Simulation summary

We ran DFT (r2SCAN) on cubic V4CuS8 [F-43m, #216] and found that its Cu-site Vzz is 0.00 ×10²¹ V/m² and its V-site Vzz is 0.02 ×10²¹ V/m².
We ran r2SCAN+D4 on GaSbSe [P3m1] and found that its formation energy per atom is -0.28 eV/atom.
We ran hybrid DFT (HSE06) on tetragonal Zn2AuBaSi [I4mm, #107] and found that its DOS near EF (about ±0.2 eV) is 0.313 states/eV per atom.
When hexagonal WSi2 [P6222] is calculated with v2-sregTM (remark: doubtful: the gap is so narrow that the bands may be crossed or inverted), the calculated band gap is 0.06 eV. When WSi2 (hexagonal, P6222) is measured, the band gap is 0.4 eV (film, thermal gap from intrinsic region above 800 K, metastable phase, sheet resistivity vs temperature).
When rhombohedral PrOF [R-3m, #166] is calculated with r2SCAN shifted to the HSE06 gap (remark: 4f levels left out), the photon energy hν at the 1 per micron onset of direct absorption is 5.95 eV, the calculated excess of the optical onset over the energy gap is 0.03 eV, the photon energy hν at the 10 per micron onset of direct absorption is 6.89 eV, the absorption coefficient at 589 nm from direct transitions is 0.00 per μm and the ideal PCE at 0.5 μm absorber thickness (direct transitions only) is 0.0 %.
We ran PET-OMat-S (machine-learned potential) on tetragonal Re4W2Nb [I4mm, #107] (remark: without LO-TO splitting) and found that its top zone-centre optical mode is 217 cm⁻¹.
When the tetragonal Al2CoMn (102) surface [P4/mmm, #123] is calculated with DFT (r2SCAN), the workfunction is 4.74 eV.
We ran vdW-DF2 on the neutral Ni(Ru) defect in tetragonal RuNiLaGe2 [I-4m2, #119] (simulation box of 25 atoms) and found that its DOS near EF (about ±0.4 eV) is 0.708 states/eV per atom.
We ran DFT (r2SCAN) on Mg2B2O5 [P21/c] and found that its C44 is 40.6 GPa, its C55 is 87.5 GPa, its C66 is 58.4 GPa, its C15 is 19.7 GPa, its C25 is -0.8 GPa and its C35 is 17.9 GPa.
We ran DFT (r2SCAN) on AlB2-type VB2 [P6/mmm] and found that its formation energy per atom is -0.78 eV/atom. Experiment gives it a formation enthalpy of -203.9 kJ/mol, or -0.7044 eV/atom (hexagonal).
We ran DFT (r2SCAN) on monoclinic Pd2Ni2Ti2HfAs4 [Pm, #6] and found that its ⟨q_Bader⟩(Hf) is 1.75 e, its ⟨q_Bader⟩(Ti) is 1.44 e, its ⟨q_Bader⟩(Ni) is -0.13 e, its ⟨q_Bader⟩(Pd) is -0.51 e and its ⟨q_Bader⟩(As) is -0.83 e.
When migration of the N(O)–V(O) pair in wurtzite beryllium monoxide (q=+1) is calculated with CCSD(T) embedded in RPA+ (remark: this method missed its lab check), the E_mig (within the (0 0 1) plane) is 2.53 eV.
When the Sb(Nb) defect in orthorhombic scandium orthoniobate [Pnc2, #30] (sublattice concentration 1/8) is calculated with DFT (LDA), the calculated width of the largest electronic gap close to EF is 3.074 eV and the calculated occupied-unoccupied gap is 3.074 eV. Experimentally, undoped ScNbO4 (monoclinic wolframite-type, P2/c) has a band gap of 4.8 eV (powder, UV-vis diffuse reflectance).
We ran r2SCAN+rVV10 on monoclinic vanadium(V) fluoride [P2_1, #4] and found that its energy above the convex hull is 0.0 meV/atom, its E_coh is 4.51 eV/atom and its mass density is 3.15 g/cm³.
When a neutral Zr vacancy in ZrTi7N8 [Fm-3m] (Zr-rich) is calculated with DFT (r2SCAN), the formation energy before geometry optimization is 3.63 eV and the change in net magnetisation is 0.0 μ_B.
When monoclinic Sn6TiF16 [C2/c, #15] is calculated with r2SCAN+rVV10, the C44 is 17.4 GPa, the C55 is 23.0 GPa, the C66 is 6.6 GPa, the C15 is -3.0 GPa, the C25 is 2.8 GPa and the C35 is 2.8 GPa.
We ran r2SCAN+rVV10 with HSE06 band edges on the anatase-type TiO2(101)–Pd(001) interface and found that its Ec − EF at the interface is 0.477 eV. Measurements on Pd on TiO2 find a Schottky barrier for electrons of 0.67 eV (initial value in air, before hydrogen exposure).
When monoclinic TiHfS4 [P2/m, #10] is calculated with hybrid DFT (HSE06), the calculated band gap is 1.13 eV.
We ran Boltzmann equation in r2SCAN+U on monoclinic cobalt(III) phosphate [Cc, #9] (remark: without scattering by spins) and found that its r2SCAN+U anisotropy ratio (max/min) of the lattice thermal conductivity at room temperature is 1.19, its lattice thermal conductivity along the least conductive direction at room temperature (r2SCAN+U) is 1.10 W m-1 K-1 and its r2SCAN+U BTE lattice thermal conductivity κ_lat at room temperature, averaged over x, y and z is 1.19 W m-1 K-1.
We ran SevenNet-l3i5 (machine-learned potential) on cubic TiZr3N [Pm-3m, #221] and found that its V/N is 18.7 Å3/atom.
When tetragonal Ag5La4Sr [P4/mmm, #123] is calculated with DFT (r2SCAN), the absorption cross section per unit volume of a small sphere in water from 400 to 700 nm is 29 μm²/μm³ and the absorption cross section per unit volume of a small sphere in water from 700 to 1350 nm is 8.2 μm²/μm³.
We ran r2SCAN+rVV10 on triclinic C12H12Cu2N2O10 [P-1, #2] and found that its net magnetization is 0.00 Bohr magnetons per atom.
We ran HSE06 + spin-orbit coupling on positive charge carriers (holes) in tetragonal CdSb2 [I4_122, #98] and found that its Seebeck coefficient at room temperature and a carrier concentration of 1e+18 cm⁻³ is 402 μV K⁻¹, its Seebeck coefficient at room temperature and a carrier concentration of 1e+19 cm⁻³ is 254 μV K⁻¹, its Seebeck coefficient at room temperature and a carrier concentration of 1e+20 cm⁻³ is 172 μV K⁻¹ and its Seebeck coefficient at room temperature and a carrier concentration of 1e+21 cm⁻³ is 66 μV K⁻¹.
When rhombohedral CeK2CsI6 [R3, #146] is calculated with hybrid DFT (HSE06), the calculated smallest direct gap is 4.40 eV.